Compound & Space group & System & Theory & Remark & Result & measured \\
\hline
GeSi2O6 & C2 & +2% biaxial strain in the (001) plane & PBE+D3(BJ) & doubtful & hole effective mass m_h* harmonically averaged over directions 3.337 m0 & - \\
GaAl2N2P & P21 & - & PBE & doubtful & hole effective mass m_h* harmonically averaged over directions 0.484 m0 & - \\
rutile-type RuO2 & - & - & PBEsol & - & elastic modulus C33 580.0 GPa; elastic modulus C44 115.3 GPa; maximum zone-centre phonon frequency ω_max of the modelled cell 716.1 1/cm; VRH Poisson's ratio 0.347 & - \\
schiavinatoite (NbBO4) & - & - & r2SCAN+U & - & compression modulus 279 GPa & - \\
Br2 Mn1 & - & isolated sheet & PBEsol & - & maximum local spin moment 4.555 Bohr magnetons & - \\
B4 Ce1 Co6 Hf1 & P6/mmm, No. 191 & no spin & r2SCAN & - & ρ 9.46 g/cm³; cohesive energy E_c 5.68 eV/atom; density of states at the Fermi level 0.344 per eV per atom & - \\
Al1 Ba1 H1 Si1 & P3m1, No. 156 & -2.4% uniaxial strain along [0001] & GW (G₀W₀@PBE) & - & calculated direct band gap 1.593 eV & - \\
Mn1 Nb1 O4 & I4_1md, No. 109 & transition: Curie & r2SCAN fit to orders, Monte Carlo & - & Curie temperature from exchange parameters fitted to energies of magnetic configurations 87 K & - \\
Li7ONS & I4mm & - & r2SCAN+rVV10 & - & net magnetization 0.00 μ_B/atom & - \\
I1 N1 Sr1 & C2/m, No. 12 & - & r2SCAN & - & net magnetization 0.07 μ_B/atom & - \\
KSbO2 & C2/c & - & r2SCAN & - & V/N 18.9 Å^3/atom & - \\
β-ZrNCl & - & - & HSE06 & - & calculated band gap 2.74 eV & band gap = 3.0 eV \\
O6 Si2 Ti1 & C2, No. 5 & compare: mixture & PBEsol & - & PBEsol equilibrium volume 14.69 Å^3/atom; PBEsol formation energy -2.897 eV/atom & - \\
Co1 Si1 V1(110) slab & F-43m, No. 216 & 9.6 Å film & PBE & - & mean nearest-neighbor separation 2.285 Å; film thickness (nucleus to nucleus) 7.571 Å; shortest interatomic distance 2.251 Å & - \\
Ra2 Sn1 & Pnma, No. 62 & - & HSE06 & - & calculated band gap 0.24 eV & - \\
CsB2AsO6 & Ima2 & - & r2SCAN+rVV10 & - & heat of formation -2.07 eV/atom & - \\
hexagonal NbB2 & - & - & PBE & - & V/N 9.4 Å^3/atom & - \\
Mo2 O7 Sr1 & Cmme, No. 67 & - & r2SCAN & - & V/N 17.4 Å^3/atom & - \\
WS2 with 10^20.28 niobium dopant atoms per cubic centimetre, synthesized at 900 °C with the anion share set to 0 & - & - & HSE06 defect energies with mass action & - & log10 hole carrier concentration (cm-3) 19.57; compensating charge density (log10 of the value in cm⁻³) 12.07; solute supersaturation Δμ 0.148 eV & - \\
Li2CN2 & I4/mmm & +1.8% shear strain between [100] and [001] & PBEsol & doubtful & average lattice thermal conductivity at 300 K 15.61 W m⁻¹ K⁻¹; c-axis lattice thermal conductivity at 300 K 13.27 W m⁻¹ K⁻¹; isotopically pure lattice thermal conductivity κ_pure at 300 K, averaged over x, y and z 15.89 W m⁻¹ K⁻¹ & - \\
Ge2 Li3 Mg1 Pd2 & R-3m, No. 166 & - & r2SCAN & - & V/N 14.8 Å^3/atom & - \\
N2 Ru1 V1 & P-6m2, No. 187 & - & MACE-MPA-0 (machine-learned potential) & - & arithmetic mean of the Voigt and Reuss shear moduli 110.6 GPa; E_Hill 298.4 GPa; elastic modulus C11 497.2 GPa; elastic modulus C12 271.2 GPa; elastic modulus C13 230.4 GPa; elastic modulus C33 511.1 GPa & - \\
Cd1 S1 Se2 Zn2 & I-4m2, No. 119 & on the lattice of MgZn2SSe2 & mBJ & - & calculated direct band gap 2.652 eV & - \\
Ca1 Mn2 Se3 & P-3m1, No. 164 & - & PET-OMat-S (machine-learned potential) & not the ground state & lowest Γ-point phonon frequency excluding acoustic modes (imaginary reported as negative) 67.52 1/cm & - \\
KCrF3 & I4/mcm & - & r2SCAN+U+rVV10 & - & ρ 3.41 g/cm³; E_hull (compound itself excluded from the hull) 48 meV per atom & - \\
S1 Se1 Ti1 & P2/m, No. 10 & - & PBE+D3(BJ) & - & V/N 19.2 Å^3/atom & - \\
Ag1 Rh1 & P3m1, No. 156 & - & PBEsol & - & phonon contribution to the basal-plane electrical resistivity at 300 K 11.36 μΩ-cm; phonon contribution to the c-axis resistivity at 300 K 17.14 μΩ-cm; electron-phonon coupling constant λ 0.291; electron mean free path at 300 K 7.624 nm & - \\
Li2 O13 Si6 & P-1, No. 2 & - & r2SCAN+rVV10 & - & static k value 4.1 & - \\
Hg2WO4 & C2/c & - & an optimally tuned hybrid with spin-orbit coupling & - & calculated band gap 3.51 eV & - \\
Al1 La1 & Cmcm, No. 63 & - & PBEsol & - & DOS near E_F (about ±0.2 eV) 1.125 states/eV per atom; average band velocity magnitude at E_F 2.228 10⁵ m/s; direction-averaged Drude plasma frequency 2.603 eV; orientation-averaged ρλ product 23.54 10⁻¹⁶ Ω m² & - \\
Ca2ScNbO6 & P21/c & - & HSE06 & - & calculated minimum direct band gap 4.91 eV & - \\
AlB2-type YB2 & - & at 12 GPa & LDA & - & DOS near E_F (about ±0.2 eV) 0.353 states/eV per atom; average band velocity magnitude at E_F 5.639 10⁵ m/s & - \\